First-principles data

PdNi₂S₄ [Fd-3m, #227] was studied in r²SCAN, where its incompressibility equals 118 GPa.
Within r²SCAN, the (100) facet of ZrSc₄Y [Amm2, #38] is found to have a surface energy σ of 1.26 J/m2.
CeSe₂Cl₂ [C2/m, #12] was studied in r2SCAN+rVV10, where its EFG tensor eigenvalue Vzz for Cl equals 3.49 ×10²¹ V/m², its EFG asymmetry parameter η at the Cl site equals 1, its size of the Cl NMR quadrupolar coupling CQ equals 6.89 MHz and its highest zero-field quadrupole resonance frequency of the Cl nuclei equals 3.98 MHz.
Within r2SCAN shifted to the HSE06 gap, KTaTeO6 [P-31c] is found to have an ordinary refractive index at 589 nm of 1.88 and an index of refraction along c at a wavelength of 589 nm of 1.74.
Within r2SCAN+rVV10, ZrCuBa₂Se₅ [Cmc2₁, #36] is found to have a size of the Zr NMR quadrupolar coupling CQ of 25.4 MHz and a highest zero-field quadrupole resonance frequency of the Zr nuclei of 7.46 MHz.
TiGeSi [C2/c, #15] was studied in r²SCAN, where its 1D u_rms(Ti) at 298 K equals 0.060 angstrom, its 1D u_rms(Ge) at 298 K equals 0.072 angstrom and its 1D u_rms(Si) at 298 K equals 0.075 angstrom.
Within r2SCAN+rVV10, FeBaSi [Cmcm, #63] (remark: elastically unstable) is found to have a C44 of 3.7 GPa, a C55 of 24.3 GPa and a C66 of -4.7 GPa.
Within HSE, the Fᵢ-Fᵢ complex in alpha-GaN (remark: F_i can rearrange into a lower defect) is found to have an Eb (positive if bound) for (Fᵢ-Fᵢ)⁻ from Fᵢ⁻ + Fᵢ⁰ of 1.48 eV and an Eb (positive if bound) for (Fᵢ-Fᵢ)²⁻ from Fᵢ⁻ + Fᵢ⁻ of 0.01 eV.
Within r2SCAN+rVV10, W(110) (Pm-3n) deposited on ZnTe(110) (F-43m) is found to have a minimum interfacial distance of 2.58 angstrom and an interface dipole (ID) of 0.41 eV.
Ba2AlSbSe5 [Cmc21] was studied in r2SCAN and r2SCAN+rVV10 (remark: signs depend on the cell's orientation), where its electronic term of the EO tensor element r51 equals -0.72 pm/V, its electronic term of the EO tensor element r23 equals -0.67 pm/V, its electronic term of the EO tensor element r33 equals -0.70 pm/V, its electronic term of the EO tensor element r13 equals -0.56 pm/V and its electronic term of the EO tensor element r42 equals -0.70 pm/V.
Y₂SiO₅(10-1) (C2/c) with a PdCoO₂(01-12) (R-3m) overlayer was studied in r2SCAN+rVV10 with HSE06 band edges (remark: this method failed a lab check: a barrier's change between two metals on one substrate), where its n-type SBH equals 3.20 eV and its p-type SBH equals 3.36 eV.
Within r²SCAN, Cu₄Sc₂YSi₄ [Immm, #71] is found to have an Y 4d projected DOS at the Fermi level (states/eV per Y atom) of 0.42, a Sc 3d projected DOS at the Fermi level (states/eV per Sc atom) of 0.35, a Cu 3d projected DOS at the Fermi level (states/eV per Cu atom) of 0.079 and a Si 3p projected DOS at the Fermi level (states/eV per Si atom) of 0.16.
Ti₂Te₃ [C2/m, #12] was studied in r²SCAN, where its Curie temperature TC equals 370 K, its magnetic transition temperature (MFA) equals 592 K, its θCW equals 581 K and its spin wave (SW) bandwidth WSW equals 585 meV.
Within r2SCAN+rVV10, Cs2Li2PaSe4 [C2/m] is found to have a ΔHf of -1.61 eV atom⁻¹.
Zn₂AuEuGe [I4mm, #107] was studied in r²SCAN (remark: doubtful), where its density of electronic states g(E) within roughly 0.2 eV on either side of the Fermi level equals 0.893 states/eV per atom.
Within r²SCAN, the (110) facet of C15 Co₂Sc (top layer half a layer of Co, then ScCo) is found to have a half the trace of the surface stress tensor (tensile positive) of 0.9 N/m.
Within r²SCAN, BiSc₆P₂Te₃ [C2/m, #12] is found to have an average Sc Bader charge of 1.60 e, an average Bi Bader charge of -1.52 e, an average P Bader charge of -2.04 e and an average Te Bader charge of -1.33 e.
A Li_Sr center in Al₂Sr₃As₄ [C2/c, #15] (on the 4e position, fractional coordinates 0, 0.1, 0.25) was studied in r2SCAN+rVV10 with HSE06 band edges (remark: further charges may be stable), where its charge-state transition level (+/-) referenced to the VBM equals 0.07 eV and its charge-state transition level (+/-) under the CBM equals 1.70 eV.
Within r²SCAN, Rh₉Nb₂Sc [P4/mmm, #123] is found to have an optical dielectric constant (real part, 633 nm) of 1.0 and an ε2 at 633 nm of 44.
Within r2SCAN + SOC, perovskite BaZrS3 [Pnma] (remark: The undoped crystal's own electrons and holes change the coefficient by 10 μV/K or more up to 10¹⁸ per cm³ at 900 K, and the second set's often at heavier doping and lower temperature too. Those values hang on the gap, and on giving electrons and holes the same relaxation time. r2SCAN usually makes a gap too narrow. HSE06 gives these bands a gap of 1.75 eV) is found to have an intrinsic Seebeck coefficient along the a axis at 900 K of -596 μV/K, an undoped thermopower at 900 K with ∇T along b of -628 μV/K and a Sc (undoped, 900 K) of -586 μV/K.
FrLaS2 [R-3m] was studied in r2SCAN+rVV10, where its volume per atom equals 33.1 A^3/atom.
PtCu₂O₄ [C2/m, #12] was studied in r2SCAN+U, where its average Cu Bader charge equals 1.19 e, its average Pt Bader charge equals 1.63 e and its average O Bader charge equals -1.00 e.
Within r2SCAN+U, Ca2CuO3 [Immm] is found to have a volume per atom of 12.4 A^3/atom. Measurements on it find a volume of 12.56 Å³/atom (diffraction).
Within GGA-PBEsol, SrMg4 [Fmmm] is found to have a volume per atom of 29.1 A^3/atom. Experiment gives SrMg4 (P63/mmc) a volume of 30.15 Å³/atom (diffraction).